Computed values

With r²SCAN+U, we obtain for CoP2O7 in #2 a Co 3d orbital occupancy per atom of 6.7, a P 3p orbital occupancy per atom of 1.0 and an O 2p orbital occupancy per atom of 5.0.
Calculations on Ca2IrCuAl4 in #38 with DFT (r2SCAN) yield a calculated energy gap of 0.00 eV.
With DFT (r2SCAN), we obtain for BeAl2S4 in #121 (600 K) a phononic part of the thermal conductivity for heat flow along the crystallographic a axis of 12 W m-1 K-1, a lattice thermal conductivity along the b axis of 12 W m-1 K-1 and a κL,c of 12 W m-1 K-1.
Calculations on Cu2VO3(PO4) in Cm with DFT (r2SCAN) yield a conduction-band effective mass of 7.50 mₑ.
Calculations on Y8Ge3AsTe3 in #166 with r²SCAN+rVV10 yield an Y 4d orbital occupancy per atom of 2.0, a Ge 4s orbital occupancy per atom of 1.4, a band center ε_4s − EF of occupied Ge states of -8.22 eV, a Ge 4p orbital occupancy per atom of 3.3, a band center ε_4p − EF of occupied Ge states of -1.77 eV and an As 4s orbital occupancy per atom of 1.5.
Calculations on normal spinel magnesium indate with DFT (r2SCAN) yield an average volume per atom of 12.8 A^3/atom.
Calculations on Sc4AuInC2 in P-6m2 with DFT (r2SCAN) yield an E_f of -0.69 eV atom⁻¹.
Calculations on Sc4Pt2CuZn in R-3m with DFT (r2SCAN) yield an unscreened plasma frequency of 4.61 eV, a √⟨v_F²⟩ of 5.02 ×10⁵ m/s, a ρλ of 12.2 ×10⁻¹⁶ Ω m², a lowest free-carrier plasma energy of 4.57 eV, a max. plasma freq. of 4.63 eV and a ρ × λ (best axis) of 12.1 ×10⁻¹⁶ Ω m².
With r²SCAN with HSE06 band edges, we obtain for Mg on La's site in tetragonal LaOF in P4/nmm (remark: further charges may be stable) a number of unpaired electrons in the 0 charge state of 1 and a number of unpaired electrons in the -1 charge state of 0.00.
With DFT (r2SCAN), we obtain for half-Heusler HfRhSb in #216 a hafnium phonon band centre of 129 cm⁻¹, a rhodium phonon band centre of 173 cm⁻¹ and an antimony phonon band centre of 155 cm⁻¹.
Calculations on La3YAs4 in Cmmm with hybrid DFT (HSE06) yield a lowest q = 0 optical phonon frequency ν_opt (minus sign if imaginary) of 80.61 cm⁻¹.
Calculations on CoTaNbO6 in P42nm with r²SCAN+U yield an unsigned on-site spin magnetic moment (Co, w/ SOC) of 2.62 μ_B.
Calculations on a Te antisite on the Se site (TeSe) in skippenite (Bi2TeSe2) (growth conditions most conducive to defect formation) with r²SCAN+rVV10 with HSE06 band edges yield an E_form at the VBM (q = +2) of -0.10 eV and an E_form at the VBM (q = 0) of 0.06 eV.
Calculations on Fe3Ni2Rh3 in #71 with DFT (r2SCAN) yield an E_f of -0.15 eV atom⁻¹.
Calculations on MnAlIrO6 in #163 (600 K) with r²SCAN+U yield a median mean free path of heat carriers of 13 nm, a median group velocity of heat-carrying phonons of 3.6 km s⁻¹ and a median lifetime of heat-carrying phonons of 3.7 ps.
Calculations on interstitial Cu in amorphous AlN (mean over sites) with hybrid DFT (HSE06) (remark: this method missed its lab check in oxides; a learned potential made the glass; only 1 of 6 sites gave a value) yield a vertical charge transition level above the VBM, charge +2 to +3 of -0.86 eV, a +2 → +3 charge transition level below the conduction band bottom, atoms fixed in the relaxed structure of charge state +2 of 4.35 eV, a vertical charge transition level above the VBM, charge +1 to 0 of 3.57 eV and a +1 → 0 charge transition level below the conduction band bottom, atoms fixed in the relaxed structure of charge state +1 of -0.10 eV.
With r²SCAN+rVV10 with HSE06 band edges, we obtain for a missing Al atom (VAl) in ordered In0.75Al0.25Sb in #215 a ZPL position for electron capture by a center of charge -2 of 0.56 eV, a Franck-Condon shift dFC for capture of an electron by a center of charge -2 of 0.10 eV, a mean energy of the phonons coupled to electron capture by a center of charge -2 of 15 meV, a S (Huang–Rhys, lower bound) for e⁻ capture at q = -2 of 7.1, a classical barrier for electron capture by multiphonon emission at a center of charge -2 of 0.50 eV and a vertical emission energy for radiative electron capture by the -2 state of 0.45 eV.
Calculations on Ca10V6O25 in P-3 with r²SCAN+SOC yield a SOC-induced valence-band spin splitting of 0.00 meV, a spin-splitting coefficient αVB of 0.00 eV Å, a spin splitting ΔCB of 0.00 meV and a spin-splitting coefficient α for conduction electrons of 0.00 eV Å.
Calculations on NbAu6Ag in #12 (uniaxial strain ε = -1.2% along [001]) with PET-MAD-S 1.6 (machine-learned potential) yield an E(ε) − E(0) of 0.403 meV atom⁻¹ and an axial stress under uniaxial loading (tensile positive) of -0.587 GPa.
Calculations on Hf3Ni12Sn in #123 with DFT (r2SCAN) yield a maximum ρλ over the transport axes of 146 ×10⁻¹⁶ Ω m².
Calculations on P63/mmc Ru(10-10) on Pmmn Cu3Al(021) with r²SCAN+rVV10 yield a work of interfacial separation of 4.79 J m⁻², a d_min (film–substrate) of 2.61 Å and a work function difference (Ru minus Cu3Al) of 0.16 eV.
Calculations on CsCaClBr2 in #63 with PBE0 yield a calculated energy gap of 6.64 eV.
Calculations on Sr2CaSi2 in #71 with DFT (r2SCAN) yield a maximum ρλ over the transport axes of 254 ×10⁻¹⁶ Ω m².
With r²SCAN, from the optical spectrum, we obtain for Ho8Bi3O8Te in #12 a free-carrier plasma energy of 2.96 eV.
With r²SCAN+rVV10, we obtain for C5H10CuO6 in #4 an average volume per atom of 8.2 A^3/atom. In the lab, it shows a volume of 8.63 Å³/atom (294 K, diffraction).
With r²SCAN+rVV10, we obtain for Fm-3m LiF(100) on Fd-3m Si(111), fit 2 a d_min (film–substrate) of 1.80 Å.
With DFT (r2SCAN), we obtain for Ga3Ge in Fm-3m an E_f of 0.26 eV atom⁻¹.
With DFT (r2SCAN), we obtain for Ba2Ag4SnGe3 in #115 a Ba 5p orbital occupancy per atom of 6.0, a band center ε_5p − EF of occupied Ba states of -13.43 eV, an Ag 4d orbital occupancy per atom of 9.8, a band center ε_4d − EF of occupied Ag states of -4.99 eV, a Sn 5s orbital occupancy per atom of 1.6 and a band center ε_5s − EF of occupied Sn states of -7.10 eV.
Calculations on Pd8ZnBi2 in C2/m with DFT (r2SCAN) yield a maximum ρλ over the transport axes of 19.5 ×10⁻¹⁶ Ω m².
Calculations on MoSeTe in #6 with HSE06+D3(BJ) yield a calculated smallest valence-to-conduction band gap at the same k-point of 1.558 eV, a polycrystalline shear modulus in the Voigt-Reuss-Hill approximation of 44.71 GPa, a VRH Young's modulus of 107.7 GPa and a ν (Hill average) of 0.204.
With DFT (r2SCAN), we obtain for Sr3Ca4Sn3N2 in #65 a maximum ρλ over the transport axes of 263 ×10⁻¹⁶ Ω m².
With r²SCAN+SOC, we obtain for La3Ga5HfO14 in #150 a SOC-induced valence-band spin splitting of 21 meV, a spin-splitting coefficient αVB of 0.21 eV Å and a spin splitting ΔCB of 0.00 meV.